Experimental results

compound	volume of the unit cell (experimental)
Zn4B6O13 (I-43m, Z = 2, 20 K, diffraction)	417.3 Å³, or 9.07 Å³ per atom